When CuAlO2 (R-3m) is measured, the volume is 10.04 Å³/atom (diffraction). According to DFT (PBEsol), rhombohedral copper(I) aluminate [#166] has an atomic volume of 9 Å³/atom.